Computed values

Fe3Se4 in Fd-3m was studied in LDA (remark: not the ground state), where its total magnetic moment per atom equals 0.12 Bohr magnetons per atom. Experiment gives Fe3Se4 (C2/m) a saturation moment per atom of 0.1671 μB (powder, experimental value quoted from Tewari 2020).
potassium zinc oxide (K₃Zn₂O₄) in C2/c was studied in r²SCAN, where its total magnetic moment per atom equals 0.11 Bohr magnetons per atom.
Within r²SCAN, SrInRhO4 in P21/m is found to have a total magnetic moment per atom of 0.00 Bohr magnetons per atom.
NaNiAsO₄ in R3̄ was studied in r2SCAN+U, where its total magnetic moment per atom equals 0.00 Bohr magnetons per atom.
intermetallic Sc₄FeIr in C2/c was studied in r²SCAN, where its total magnetic moment per atom equals 0.00 Bohr magnetons per atom.
Within r²SCAN, Li₈Te₃S in I4/mmm is found to have a total magnetic moment per atom of 0.00 Bohr magnetons per atom.
Within r2SCAN+U, potassium cobalt oxide (K₃Co₂O₄) in C2/c is found to have a total magnetic moment per atom of 0.33 Bohr magnetons per atom.
Within r2SCAN+rVV10, Cr₃Te₂Se₂ in C2/m is found to have a total magnetic moment per atom of 1.43 Bohr magnetons per atom.